Simulation summary

Calculations on trigonal rubidium lead chromium fluoride RbPbCrF6 [P3, trigonal] with r2SCAN+U yield a valence band effective density of states N_v at 300 K of 8.1e+20 per cm³, a splitting between the top valence band and the next same-spin band of 0.02 eV and a magnitude of the VBM offset between spin channels of 1.73 eV.

With r2SCAN+rVV10, we obtain for orthorhombic rubidium zinc iodide RbZnI3 [Cmc2_1, orthorhombic] an electron effective mass m* of 0.41 m₀.

With r²SCAN, we obtain for monoclinic Co-Cu-Al compound CoCu2Al8 [C2/m, monoclinic] a bare Drude plasma energy of 4.83 eV, a smallest eigenvalue of the unscreened plasma frequency tensor of 4.07 eV, a lowest plasmon energy of 16.54 eV, a plasmonic FOM (−Re ε/Im ε) at 633 nm of 0.27, a solar absorptance at zero transmittance of 31 % and a visible light transmittance of a 10 nm film of 13 %.

Calculations on triclinic C3H5N9 [P-1, triclinic] (-1% isotropic strain within the (001) plane) with HSE06+D3 yield a cell volume per atom of 9.7 Å^3/atom. In the lab, unstrained C3H5N9 (P-1) shows a volume of 9.92 Å³/atom (150 K, diffraction).

With r²SCAN, we obtain for rhombohedral K7SrY2B15O30 [R32, rhombohedral] a bulk modulus K of 46 GPa.

With r²SCAN, we obtain for tetragonal Ba-Mg-In compound BaMg4In2 [P4_2/mnm, tetragonal] an average Bader volume of Ba of 30.1 Å3, an average Bader volume of Mg of 13.3 Å3 and an average Bader volume of In of 55.0 Å3.

With vdW-DF-cx, we obtain for the (100) surface of Mg2Cd3S3Se2 [Imm2] (8.3 Å film) a surface electron affinity (EA) of 4.12 eV.

Calculations on cubic zinc peroxide (+1% isotropic strain within the (001) plane) with HSE yield a lowest Γ-point phonon frequency excluding acoustic modes (imaginary reported as negative) of 131.3 cm^-1.